Computed values

| Formula | Symmetry | Case | Theory | Remark | Result | lab value |
|---|---|---|---|---|---|---|
| MgFeF5 | P21/c | - | r²SCAN+U shifted to the HSE06 gap | - | refractive index at 589 nm (along c) 1.48; refractive index at 589 nm (perpendicular to the bc plane) 1.51; refractive index at 589 nm (along b) 1.51 | - |
| NH4MnCl3 | P21/c | - | HSE06 | - | theoretical band gap 5.3 eV | - |
| Na2AgP2O7 | C2/c | - | r2SCAN | - | vibrational free energy (50 K) 82 meV/atom; vibrational free energy (100 K) 80 meV/atom; vibrational free energy (200 K) 70 meV/atom; vibrational free energy (298 K) 53 meV/atom; vibrational free energy (600 K) -32 meV/atom; vibrational free energy (1000 K) -197 meV/atom | - |
| RbKAl2Si2 | P4mm | - | HSE06 | - | theoretical band gap 0.0 eV | - |
| antiperovskite tetramanganese nitride | - | pressure: 12 GPa | MACE-MPA-0 (machine-learned potential) | - | volume 10 Å³/atom | Mn4N (Pm-3m) at ambient pressure: volume = 11.57 Å³/atom (diffraction) |
| SrZrO3(001) (Pnma)/ScNiSb(110) (F-43m) interface | - | - | r²SCAN+rVV10 | - | work of separation 2.11 J/m²; shortest distance across 1.95 Å; interface dipole -1.02 eV | - |
| YMg2Sn3 | Cmmm | - | r2SCAN | - | bulk modulus 57 GPa | - |
| RbCr3F9 | P6/mmm | - | r²SCAN+U | - | mean Bader charge (Rb) 0.94 e; mean Bader charge (Cr) 1.95 e; mean Bader charge (F) -0.76 e | - |
| Ag2In2Te3S | C2 | - | HSE06, with r²SCAN's spin-orbit correction | - | theoretical band gap in the cell 0.95 eV | - |
| BaCu2S2(101) (Pnma)/Ge(111) (Fd-3m) interface | - | - | r²SCAN+rVV10 | - | work of separation 1.55 J/m²; shortest distance across 2.35 Å; interface dipole -0.818 eV | - |
| Hf2Mn3Al | P63/mmc | - | r²SCAN+SOC | - | orbital moments (spins along c, Hf) -0.009 μB | - |
| Ca3Ag2Ga | P4/mmm | - | HSE06 | - | lowest optical phonon at the zone centre (negative if imaginary) 61.47 cm⁻¹ | - |
| SrEuZrTiO6 | F-43m | - | r2SCAN | - | reflectance (450 nm) 18 %; reflectance (550 nm) 15 %; reflectance (633 nm) 14 %; reflectance (650 nm) 13 % | - |
| Cu2HfTe2S | C2/m | - | r2SCAN | - | mean Bader charge (Cu) 0.27 e; mean Bader charge (Hf) 1.85 e; mean Bader charge (Te) -0.74 e; mean Bader charge (S) -0.91 e | - |
| ScHfN2 | P4/mmm | - | r2SCAN | - | resistivity times mean free path along worst axis 11.0 ×10⁻¹⁶ Ω m² | - |
| Ag3IrF7 | Cm | - | r2SCAN | - | effective density of valence states at 300 K 2.3e+20 per cm³; distance to the next valence band of its spin 0.13 eV; distance to the valence top of the other spin 0.16 eV | - |
| Ba2GeSe2S2 | P21/m | - | r²SCAN+rVV10 | - | hole mass (along b) 0.19 m_e; hole mass (along a) 6.1 m_e; hole mass (normal to the ab plane) 21 m_e | - |
| scandium niobate | I41/a | - | r2SCAN | - | mean on site force constant (Sc) 185 N/m; mean on site force constant (Nb) 568 N/m; mean on site force constant (O) 228 N/m | - |
| Ca3AlAs3 | Pnma | at T = 600 K | r2SCAN | - | cubic forces at classical thermal displacements percent of harmonic 27; four phonon percent of heat carrying phonons scattering 12; tunnelling percent of conductivity 22 | - |
| AlAu2Cu9 | P-3m1 | - | r2SCAN | - | energy of formation -0.1 eV/atom | - |
| BaCaPb | Pnma | - | r²SCAN+SOC | The undoped crystal's own electrons and holes change the coefficient by 10 μV/K or more up to 10¹⁹ per cm³ at 600 K and up to 10²⁰ at 900 K, and the second set's often at heavier doping and lower temperature too. Those values, of which some even have their sign reversed, hang on the gap, and on giving electrons and holes the same relaxation time. r2SCAN usually makes a gap too narrow | undoped Seebeck coefficient (a, 300 K) 258 μV/K; undoped Seebeck coefficient (a, 600 K) 108 μV/K; undoped Seebeck coefficient (a, 900 K) 37 μV/K; undoped Seebeck coefficient (b, 300 K) -274 μV/K; undoped Seebeck coefficient (b, 600 K) -160 μV/K; undoped Seebeck coefficient (b, 900 K) -109 μV/K | - |
| trirutile zinc tantalate(1 1 0) surface | - | - | HSE06, as a correction to r²SCAN | - | surface electron affinity by HSE06 3.91 eV; surface ionisation energy by HSE06 8.41 eV | - |
| NaEuP2S6 | P-1 | - | r2SCAN | - | electrons per atom (filled shells, Eu 5d) 1.6; electrons per atom (filled shells, Eu 4f) 6.5; band centre from the Fermi level (filled shells, Eu 4f) -0.84 eV; electrons per atom (filled shells, P 3p) 2.9; electrons per atom (filled shells, S 3p) 4.6; band centre from the Fermi level (filled shells, S 3p) -2.09 eV | - |
| stannite CuZn2InSe4(1 0 1) surface | - | terminated by a half-occupied layer of Cu over Se, from the bulk band edges | HSE06 | - | surface ionization energy 5.8 eV | - |